crystal, symmetry, method, remark, pressure coefficient of the highest-frequency mode [cm-1/GPa], Grüneisen parameter γi of the highest-wavenumber mode, lowest Grüneisen parameter among modes from 50 cm-1 upward, elastic bulk modulus [GPa], measured
MgMnGe, P4/nmm, r2SCAN, -, 5.0, 1.29, 0.7, 67, -
NbRu, P4/mmm, r2SCAN, -, 2.5, 4.10, 3.6, 239, -
tetragonal ThRh2Si2, I4/mmm, r2SCAN, -, 5.9, 2.61, 1.64, 176, -
monoclinic Na3ErV2O8, P21/c, r2SCAN, -, 5.0, 0.32, -1.0, 62, -
tetragonal CuHg2GaS4, I-4, r2SCAN, -, 7.9, 1.63, 0.6, 70, -
hexagonal V3S4, P63/m, r2SCAN, "In frozen waves, with the same functional and other k-points, the mode nearest to the one at 99 cm⁻¹ lies at 85, so that frequency is doubtful", 5.6, 0.86, 0.58, 57, -
orthorhombic La2SnS5, Pbam, r2SCAN, -, 4.2, 0.98, 0.7, 77, -
monoclinic Pt3Si, -, r2SCAN, -, 2.2, 1.23, 0.2, 216, -
K2NiF4-type Ca2SiO4, -, r2SCAN, -, 8.8, 2.04, 0.44, 172, Ca2SiO4 (P21/c): bulk modulus 103 GPa (powder)
orthorhombic Tm2Ni2Al, Immm, r2SCAN, -, 5.4, 1.77, 1.2, 104, -
tetragonal Cr2As, P4/nmm, r2SCAN, -, 4.5, 1.38, 1.0, 82, -
CaMgAu, Pnma, r2SCAN, -, 6.2, 1.39, 1.1, 54, -
monoclinic GaAl2N3, Cm, r2SCAN, -, 4.2, 1.10, -0.1, 207, -
tetragonal scheelite BiVO4, -, r2SCAN, -, 3.1, 0.53, -0.6, 139, BiVO4 (C2/c): bulk modulus 150 GPa
brownmillerite Sr2In2O5, Ima2, r2SCAN, -, 8.0, 1.28, 0.1, 110, -
HP-LaPdSn, -, r2SCAN, -, 4.0, 2.10, 1.5, 87, -
rhombohedral ordered ZnSe0.25S0.75, R3m, r2SCAN, -, 5.5, 1.22, -1.0, 75, -
orthorhombic ZrPtSi, Pnma, r2SCAN, -, 3.6, 1.87, 1.47, 196, -
tetragonal BaFe2P2, I4/mmm, r2SCAN, "In frozen waves, with the same functional and other k-points, the mode nearest to the one at 169 cm⁻¹ lies at 196, so that frequency is doubtful", 7.1, 1.28, 0.51, 63, -
trigonal MnCoGe, P3m1, r2SCAN, -, 3.4, 1.47, -0.9, 125, -
CdBe4Te5, I-4m2, r²SCAN+rVV10, -, 9.6, 1.04, 0.0, 57, -
rhombohedral ScIn3S6, R3, r2SCAN, -, 7.6, 1.91, 0.7, 84, -
6R-CaSi2, -, r2SCAN, -, 8.4, 1.20, 0.05, 65, -
trigonal Mg4Nb2O9, P-3c1, r2SCAN, -, 3.7, 0.74, 0.47, 160, -
monoclinic C4H4CoN2O6V2, C2/c, r²SCAN+rVV10, -, 8.6, 0.14, -0.3, 50, -
SrBi2O4, C2/m, r²SCAN+rVV10, -, 0.9, 0.03, -0.42, 26, -
ZrFe4Al8, I4/mmm, r2SCAN, -, 5.0, 1.54, 0.83, 129, -
rhombohedral Cu2Cr3GeS8, R-3m, r2SCAN, -, 6.2, 1.56, 0.1, 96, -
tetragonal TiAl2, I41/amd, r2SCAN, -, 4.8, 1.52, 1.29, 118, -
hexagonal SrGa12O19, P63/mmc, r2SCAN, -, 5.9, 1.50, -0.4, 196, -
tetragonal Sr2Ca2As2O, I4/mmm, r²SCAN+rVV10, -, 13.7, 2.07, 0.18, 59, -
SrNiSi3, I4mm, r2SCAN, -, 5.4, 1.46, 1.0, 97, -